formula; symmetry; system; theory; result; experimental value
RbHgSbSe3(001) slab; No. 14; terminated by Sb over Se, from the bulk band edges; HSE06; surface electron affinity 2.96 eV; -
scandium manganese iron boride (ScMnFeB2); No. 119; -; r2SCAN; "free-carrier plasma frequency 3.47 eV; Fermi velocity v_F (rms) 3.67 ×10⁵ m/s; ρλ 15.6 ×10⁻¹⁶ Ω m²; smallest principal plasma frequency 1.39 eV; maximum plasma energy ħω_p 4.14 eV; product of resistivity and electron mean free path along the most favourable axis 11.2 ×10⁻¹⁶ Ω m²"; -
Pd8AuP2; C2/m; -; r2SCAN; "4d-projected local density of states at the Fermi level per eV per palladium atom 0.33; 5d-projected local density of states at the Fermi level per eV per gold atom 0.19; 3p-projected local density of states at the Fermi level per eV per phosphorus atom 0.48"; -
CsCl-type ZrCu; -; -; r2SCAN; "free-carrier plasma frequency 4.52 eV; Fermi velocity v_F (rms) 5.12 ×10⁵ m/s; ρλ 13.0 ×10⁻¹⁶ Ω m²; spin polarization P of the electric current -46 %"; -
intermetallic La5Mg; No. 12; -; r2SCAN; enthalpy of formation -0.03 eV/atom; -
strontium lead fluoride (SrPbF6); No. 166; -; TASK; CBM effective mass 0.92 m_0; -
intermetallic NiRh6Zn; No. 12; -; r2SCAN; "average Bader volume of Ni 10.3 Å³; average Bader volume of Rh 14.3 Å³; average Bader volume of Zn 10.2 Å³"; -
zirconium niobium nitride (Zr2Nb12N); No. 99; spin-orbit: if heavy; anisotropic Eliashberg theory in r2SCAN; anisotropic Eliashberg T_c (r2SCAN, with any spin-orbit correction) 14.7 K; -
chalcopyrite AuInTe2; -; -; r2SCAN+rVV10; bulk elastic modulus 52 GPa; -
LiMgPtBi; F-43m; -; PET-MAD-S 1.6 (machine-learned potential); "aggregate compressional wave velocity V_P 3.107 km s⁻¹; transverse sound velocity v_t of the polycrystalline aggregate 1.346 km s⁻¹; Θ_D (elastic) 171.4 K"; -
thortveitite-type Cu2As2O7; -; -; r2SCAN+U; total magnetic moment per atom 0.00 μB per atom; -
manganese vanadium selenide (MnV3Se6); No. 146; -; r2SCAN; "μ_0M_s 0.57 T; spin polarization at E_F 100 %"; -
lithium calcium silver chloride (LiCa2AgCl6); No. 146; at 2 GPa; HSE06+BSE; "E_b (lowest direct exciton) 1.309 eV; reflectivity at 589 nm 9.414 %; index of refraction at 589 nm 1.885"; -
CaYbGe2N4; No. 82; -; r2SCAN shifted to the HSE06 gap; "RI (long-wavelength limit) 2.31; high-frequency dielectric constant 5.35; index of refraction at 589 nm 2.48; long-wavelength Δn 0.083; 589 nm birefringence 0.093; direct-transition absorption onset at α = 1 × 10⁴ cm⁻¹ 2.27 eV"; -
In4Ga2Bi3; P-1; -; r2SCAN+rVV10; "avg. Bader charge (In) 0.16 e; avg. Bader charge (Ga) -0.04 e; avg. Bader charge (Bi) -0.19 e"; -
LuSBr; Pmmn; at 600 K; r2SCAN+rVV10; "3rd-order/2nd-order force ratio in percent for thermal displacements with classical statistics 26; percentage of the inverse lifetime of heat-carrying phonons due to four-phonon collisions 28; tunnelling contribution as a percentage of thermal conductivity 5"; -
Rb3Sc2US6; C2/m; -; HSE06; calculated E_g (direct) 0.73 eV; -
sodium chromium sulfide (NaCr2S4); No. 10; -; PBEsol+DMFT at 600 K with a fixed double counting; smaller of the magnetic-ion shares of the valence and conduction band edge states in DMFT, taken as 0 when no gap exists or a wide band sets it 0.00 %; -
wurtzite GaN; -; nearest-neighbor Ca(Ga)–Li(Ga) pair; r2SCAN; (-2/-3) thermodynamic transition level above the valence band edge 1.68 eV; -
SnPt2Se6; P-31m; sheet, 1 layer; rev-vdW-DF2; enthalpy of formation -0.30 eV/atom; -
magnesium palladium oxide (MgPd6O8); No. 225; -; r2SCAN; enthalpy of formation -0.85 eV/atom; -
15R-ZnS; R3m; -0.8% biaxial strain in the (0001) plane; Stillinger-Weber (force field); volume 19.6 Å3/atom; unstrained ZnS (15-layer polytype, R3m): volume 19.85 Å³/atom (diffraction)
cubic FeF3; No. 221; -; r2SCAN+U; "V_zz(Fe) 0.00 ×10²¹ V/m²; V_zz(F) 12.9 ×10²¹ V/m²; EFG asymmetry parameter η at the F site 0.00"; -
Zn2SiO4; I4/mmm; -; MACE-MPA-0 (machine-learned potential); enthalpy of formation -1.73 eV/atom; Zn2SiO4 (R-3): formation enthalpy -1636.7 kJ/mol (298 K)